Simulation summary

| compound | symmetry | functional | remark | result | experimental value |
|---|---|---|---|---|---|
| cubic perovskite silver niobate | - | GW (G₀W₀@r2SCAN) | - | computed direct band gap 3.14 eV; spectral weight of the quasiparticle peak at the VBM 0.73; quasiparticle weight at the conduction band minimum 0.78; computed band gap in the presence of spin-orbit coupling 2.68 eV; computed minimum direct band gap with spin-orbit coupling 3.02 eV | AgNbO3 (Pbcm): optical gap = 2.8 eV (roughly, at an unstated temperature, by optical absorption, on a polycrystal); AgNbO3 (phase not stated): band gap = 2.7 eV |
| Ra₂Pt₃O₈ | C2/m | r2SCAN meta-GGA | - | computed direct band gap 1.13 eV; computed band gap in the presence of spin-orbit coupling 1.12 eV | - |
| Sm₂Ti₂O₅S₂ | I4/mmm | r2SCAN+rVV10 | 4f levels left out | computed direct band gap 1.15 eV | band gap = 2.0 eV (approximate value) |
| Be₃BN₃ | R3m | HSE06 hybrid DFT | - | computed direct band gap 7.54 eV | - |
| LiCaIrH₆ | F4̄3m | HSE06 hybrid DFT | - | computed direct band gap 4.90 eV; computed band gap in the presence of spin-orbit coupling 4.55 eV; computed minimum direct band gap with spin-orbit coupling 4.61 eV | - |
| Ca2MgS3 | Immm | HSE06 hybrid DFT | - | computed direct band gap 4.28 eV; computed band gap in the presence of spin-orbit coupling 3.64 eV | - |
| FrAcPo₂ | R3̄m | HSE06 hybrid DFT | - | computed direct band gap 2.32 eV; computed band gap in the presence of spin-orbit coupling 1.40 eV; computed minimum direct band gap with spin-orbit coupling 1.49 eV | - |
| Rb₂MnGeCl₆ | Fm3̄m | HSE06 hybrid DFT | - | computed direct band gap 3.53 eV | - |
| C₁₄H₃₂Cl₈Fe₂N₄O₆ | P1̄ | HSE06 hybrid DFT | - | computed direct band gap 3.41 eV | - |
| Y₁₀Ta₄O₂₅ | Pm | HSE06 hybrid DFT | - | computed direct band gap 5.03 eV; computed band gap in the presence of spin-orbit coupling 4.89 eV; computed minimum direct band gap with spin-orbit coupling 5.00 eV | - |
| NaLiSnWN₄ | I4̄ | HSE06 hybrid DFT | - | computed direct band gap 2.22 eV | - |
| Ir₂Cd₃H₁₂ | P1 | r2SCAN meta-GGA | - | computed direct band gap 3.48 eV; computed band gap in the presence of spin-orbit coupling 2.92 eV | - |
| NaTl₂Al₃F₁₂ | R3̄m | HSE06 hybrid DFT | - | computed direct band gap 6.97 eV; computed band gap in the presence of spin-orbit coupling 6.61 eV; computed minimum direct band gap with spin-orbit coupling 6.64 eV | - |
| RaLaZnRuO₆ | Cm | HSE06 hybrid DFT | - | computed direct band gap 2.62 eV | - |
| NaLi₂TiF₈ | P2/m | r2SCAN meta-GGA | - | computed direct band gap 2.21 eV | - |
| ordered Cs₁.₅Na₀.₅Se | Ibam | HSE06 hybrid DFT | - | computed direct band gap 2.82 eV; computed band gap in the presence of spin-orbit coupling 2.74 eV | - |
| Cs₃ScNp₂S₆ | C2/m | r2SCAN+rVV10 | - | computed direct band gap 0.64 eV; computed band gap in the presence of spin-orbit coupling 0.26 eV | - |
| In₂V₂O₇ | C2/m | r2SCANh | - | computed direct band gap 1.65 eV; computed band gap in the presence of spin-orbit coupling 1.41 eV; crystallographic density D_x 5.07 g/cm^3; energy relative to competing phases 27 meV per atom | - |
| Li₂AgGeF₈ | Cmmm | HSE06 hybrid DFT | - | computed direct band gap 3.08 eV | - |
| zinc-blende manganese(II) sulfide | - | r2SCAN+rVV10 | - | computed direct band gap 2.10 eV | - |
| CsRb(BF4)2 | R-3m | r2SCAN meta-GGA | - | computed direct band gap 8.75 eV | - |
| MgCoF₄ | I4₁md | GW (G₀W₀@r2SCAN) | - | computed direct band gap 6.49 eV; computed band gap in the presence of spin-orbit coupling 6.44 eV; spectral weight of the quasiparticle peak at the VBM 0.76; quasiparticle weight at the conduction band minimum 0.75 | - |
| C₂₆H₃₆N₄O₆ | P1̄ | HSE06 hybrid DFT | - | computed direct band gap 4.81 eV; computed band gap in the presence of spin-orbit coupling 4.80 eV | - |
| CaScAlSiO6 | C2 | HSE06 hybrid DFT | - | computed direct band gap 6.75 eV; computed band gap in the presence of spin-orbit coupling 6.70 eV | - |